α-MnSe: theory against experiment

Density
- calculated, r2SCAN+rVV10: 5.66 g/cm³
- calculated, r2SCAN+U: 5.43 g/cm³
- calculated, HSE06+D3: 5.8 g/cm³
- calculated, PBE: 5.66 g/cm³
- calculated, r2SCAN: 5.58 g/cm³
- calculated, HSE06: 5.47 g/cm³
- measured: 5.59 g/cm³ (cubic, 288 K)

Heat capacity at 300 K
- calculated, r2SCAN+U, quasi-harmonic to first order, at constant pressure, with the electrons' part, if any: 49.6 J/(K mol MnSe)
- calculated, r2SCAN, quasi-harmonic to first order, at constant pressure, with the electrons' part, if any: 49.6 J/(K mol MnSe)
- measured: 51 J/(mol K) (heat capacity, 298.15 K, evaluated compilation)
- measured: 51.04 J/(mol K) (heat capacity, α (B1), 298 K)

Volume
- calculated, PBE: 19.66 Å³/atom
- calculated, HSE06+D3: 19.18 Å³/atom
- calculated, r2SCAN+rVV10: 19.65 Å³/atom
- calculated, r2SCAN+U: 20.49 Å³/atom
- calculated, r2SCAN: 19.93 Å³/atom
- calculated, HSE06: 20.32 Å³/atom
- measured: 20.66 Å³/atom (diffraction)